Crystal, Space group, Functional, Remark, Result, experimental value
Ca2Cu4GaSi3, P-4m2, r2SCAN meta-GGA, -, energy above the convex hull 30 meV per atom; cohesion energy 4.04 eV/atom; N(E_F) 0.36 per eV per atom; unrenormalized Sommerfeld coefficient γ_0 8.4 mJ/(mol K²); D_calc 4.99 g/cm³, -
LuO4Pu2, Fd-3m, r²SCAN+U, -, energy above the convex hull 204 meV per atom; N(E_F) 0.05 per eV per atom; unrenormalized Sommerfeld coefficient γ_0 0.91 mJ/(mol K²); D_calc 10.32 g/cm³, -
Mn4Ni15V, P4/mmm, r2SCAN meta-GGA, -, energy above the convex hull 4 meV per atom; cohesion energy 4.57 eV/atom; N(E_F) 0.48 per eV per atom; unrenormalized Sommerfeld coefficient γ_0 22.6 mJ/(mol K²); D_calc 8.60 g/cm³, -
SnTiZr, Pnma, r2SCAN meta-GGA, -, energy above the convex hull 20 meV per atom; cohesion energy 5.06 eV/atom; N(E_F) 0.54 per eV per atom; unrenormalized Sommerfeld coefficient γ_0 3.84 mJ/(mol K²); D_calc 6.77 g/cm³; formation energy with SOC -0.513 eV/atom, -
CeIIr, P-3m1, r²SCAN+rVV10, -, energy above the convex hull 18 meV per atom; cohesion energy 5.64 eV/atom; N(E_F) 0.38 per eV per atom; unrenormalized Sommerfeld coefficient γ_0 2.67 mJ/(mol K²); D_calc 8.20 g/cm³; formation energy with SOC -1.156 eV/atom, -
Al7Fe5La, Imm2, r2SCAN meta-GGA, -, energy above the convex hull 19 meV per atom; cohesion energy 4.33 eV/atom; N(E_F) 0.51 per eV per atom; unrenormalized Sommerfeld coefficient γ_0 15.5 mJ/(mol K²); D_calc 5.11 g/cm³, -
AgPd3Zr8, P4/mmm, r2SCAN meta-GGA, -, energy above the convex hull 0.0 meV per atom; cohesion energy 5.45 eV/atom; N(E_F) 0.56 per eV per atom; unrenormalized Sommerfeld coefficient γ_0 15.7 mJ/(mol K²); D_calc 7.87 g/cm³, -
La2NS, C2/m, r2SCAN meta-GGA, -, energy above the convex hull 81 meV per atom; cohesion energy 5.82 eV/atom; N(E_F) 0.35 per eV per atom; unrenormalized Sommerfeld coefficient γ_0 3.28 mJ/(mol K²); D_calc 6.03 g/cm³, -
B6OsTb2, Pbam, r2SCAN meta-GGA, 4f levels left out, energy above the convex hull 0.0 meV per atom; N(E_F) 0.07 per eV per atom; unrenormalized Sommerfeld coefficient γ_0 1.44 mJ/(mol K²); D_calc 9.79 g/cm³; formation energy with SOC -0.707 eV/atom, -
Al3Au2Y2, C2/m, r2SCAN meta-GGA, -, energy above the convex hull 45 meV per atom; cohesion energy 4.45 eV/atom; N(E_F) 0.30 per eV per atom; unrenormalized Sommerfeld coefficient γ_0 4.97 mJ/(mol K²); D_calc 7.71 g/cm³; formation energy with SOC -0.786 eV/atom, -
MgPd3Al9, C2/m, r2SCAN meta-GGA, -, energy above the convex hull 67 meV per atom; cohesion energy 3.98 eV/atom; N(E_F) 0.25 per eV per atom; unrenormalized Sommerfeld coefficient γ_0 7.5 mJ/(mol K²); D_calc 4.66 g/cm³, -
CTe3Zr3, P21/m, r2SCAN meta-GGA, -, energy above the convex hull 40 meV per atom; cohesion energy 5.52 eV/atom; N(E_F) 0.27 per eV per atom; unrenormalized Sommerfeld coefficient γ_0 4.41 mJ/(mol K²); D_calc 6.77 g/cm³; formation energy with SOC -1.015 eV/atom, -
SnZn12, I4/mmm, r2SCAN meta-GGA, -, energy above the convex hull 79 meV per atom; cohesion energy 1.53 eV/atom; N(E_F) 0.27 per eV per atom; unrenormalized Sommerfeld coefficient γ_0 8.2 mJ/(mol K²); D_calc 7.38 g/cm³; formation energy with SOC 0.080 eV/atom, -
AgAu6Sn8, R-3, r2SCAN meta-GGA, -, energy above the convex hull 87 meV per atom; cohesion energy 3.32 eV/atom; N(E_F) 0.34 per eV per atom; unrenormalized Sommerfeld coefficient γ_0 12.2 mJ/(mol K²); D_calc 10.31 g/cm³; formation energy with SOC -0.027 eV/atom, -
Y4Mg, I4/mmm, r2SCAN meta-GGA, -, energy above the convex hull 27 meV per atom; cohesion energy 3.66 eV/atom; N(E_F) 0.86 per eV per atom; unrenormalized Sommerfeld coefficient γ_0 10.20 mJ/(mol K²); D_calc 4.05 g/cm³, -
Cu3SiZn, R-3m, r2SCAN meta-GGA, -, energy above the convex hull 77 meV per atom; cohesion energy 3.58 eV/atom; N(E_F) 0.25 per eV per atom; unrenormalized Sommerfeld coefficient γ_0 2.95 mJ/(mol K²); D_calc 7.10 g/cm³, -
Au2Si2Y, P4/nmm, r2SCAN meta-GGA, -, energy above the convex hull 59 meV per atom; cohesion energy 4.61 eV/atom; N(E_F) 0.28 per eV per atom; unrenormalized Sommerfeld coefficient γ_0 3.30 mJ/(mol K²); D_calc 9.64 g/cm³; formation energy with SOC -0.580 eV/atom, -
Pd3In2Ga2, Immm, r2SCAN meta-GGA, -, energy above the convex hull 82 meV per atom; cohesion energy 3.76 eV/atom; N(E_F) 0.31 per eV per atom; unrenormalized Sommerfeld coefficient γ_0 5.04 mJ/(mol K²); D_calc 9.25 g/cm³, -
DyGeTi, P4/nmm, r2SCAN meta-GGA, -, energy above the convex hull 0.0 meV per atom; N(E_F) 0.37 per eV per atom; unrenormalized Sommerfeld coefficient γ_0 2.64 mJ/(mol K²); D_calc 7.49 g/cm³; μ_net without 4f moments 0.48 μB per formula unit, -
Ag5PtSc6, Immm, r2SCAN meta-GGA, -, energy above the convex hull 11 meV per atom; cohesion energy 4.14 eV/atom; N(E_F) 0.66 per eV per atom; unrenormalized Sommerfeld coefficient γ_0 18.6 mJ/(mol K²); D_calc 7.13 g/cm³; formation energy with SOC -0.458 eV/atom, -
Sc5Zr, Amm2, r2SCAN meta-GGA, -, energy above the convex hull 19 meV per atom; cohesion energy 4.29 eV/atom; N(E_F) 1.12 per eV per atom; unrenormalized Sommerfeld coefficient γ_0 15.84 mJ/(mol K²); D_calc 3.57 g/cm³, -
Ca4Ga2In5, P2/m, r2SCAN meta-GGA, -, energy above the convex hull 128 meV per atom; cohesion energy 2.83 eV/atom; N(E_F) 0.49 per eV per atom; unrenormalized Sommerfeld coefficient γ_0 12.6 mJ/(mol K²); D_calc 5.06 g/cm³, -
CeMgPd, P-62m, r2SCAN meta-GGA, -, energy above the convex hull 0.0 meV per atom; cohesion energy 3.86 eV/atom; N(E_F) 0.94 per eV per atom; unrenormalized Sommerfeld coefficient γ_0 6.66 mJ/(mol K²); D_calc 6.44 g/cm³, -
Ga3Pd12Ta, P4/mmm, r2SCAN meta-GGA, -, energy above the convex hull 29 meV per atom; cohesion energy 4.60 eV/atom; N(E_F) 0.53 per eV per atom; unrenormalized Sommerfeld coefficient γ_0 20.2 mJ/(mol K²); D_calc 11.67 g/cm³; formation energy with SOC -0.494 eV/atom, -
BaP2Pd4Sn, P4/mmm, r2SCAN meta-GGA, -, energy above the convex hull 58 meV per atom; cohesion energy 4.26 eV/atom; N(E_F) 0.59 per eV per atom; unrenormalized Sommerfeld coefficient γ_0 11.04 mJ/(mol K²); D_calc 7.53 g/cm³; formation energy with SOC -0.701 eV/atom, -
IrZn13, C2/m, r2SCAN meta-GGA, -, energy above the convex hull 0.0 meV per atom; cohesion energy 2.00 eV/atom; N(E_F) 0.20 per eV per atom; unrenormalized Sommerfeld coefficient γ_0 6.6 mJ/(mol K²); D_calc 8.63 g/cm³; formation energy with SOC -0.120 eV/atom, -
tetragonal Bi2Pd, -, r²SCAN+rVV10, -, energy above the convex hull 49 meV per atom; cohesion energy 3.35 eV/atom; N(E_F) 0.42 per eV per atom; unrenormalized Sommerfeld coefficient γ_0 2.94 mJ/(mol K²); D_calc 11.79 g/cm³; formation energy with SOC -0.139 eV/atom, "Sommerfeld coefficient = 7.38 mJ/(mol K²) (at a low temperature, by relaxation calorimetry, on a single crystal), density = 11.87 g/cm³ (β, X-ray density)"
MnPtZn4, Cmmm, r2SCAN meta-GGA, -, energy above the convex hull 45 meV per atom; cohesion energy 2.77 eV/atom; N(E_F) 0.28 per eV per atom; unrenormalized Sommerfeld coefficient γ_0 3.90 mJ/(mol K²); D_calc 9.97 g/cm³; formation energy with SOC -0.297 eV/atom, -
MoPtRh2, Amm2, r2SCAN meta-GGA, -, energy above the convex hull 29 meV per atom; cohesion energy 5.81 eV/atom; N(E_F) 0.87 per eV per atom; unrenormalized Sommerfeld coefficient γ_0 8.24 mJ/(mol K²); D_calc 14.31 g/cm³; formation energy with SOC -0.259 eV/atom, -
As12Eu11Zn6, C2/m, r²SCAN+rVV10, -, energy above the convex hull 0.0 meV per atom; cohesion energy 3.68 eV/atom; N(E_F) 0.21 per eV per atom; unrenormalized Sommerfeld coefficient γ_0 14.5 mJ/(mol K²); D_calc 7.11 g/cm³, -
Al3RuTi2, P63/mmc, r2SCAN meta-GGA, -, energy above the convex hull 64 meV per atom; cohesion energy 4.95 eV/atom; N(E_F) 0.62 per eV per atom; unrenormalized Sommerfeld coefficient γ_0 8.76 mJ/(mol K²); D_calc 4.98 g/cm³, -
AlAs2Ni9, P4/mmm, r2SCAN meta-GGA, -, energy above the convex hull 41 meV per atom; cohesion energy 4.51 eV/atom; N(E_F) 0.46 per eV per atom; unrenormalized Sommerfeld coefficient γ_0 13.0 mJ/(mol K²); D_calc 8.81 g/cm³, -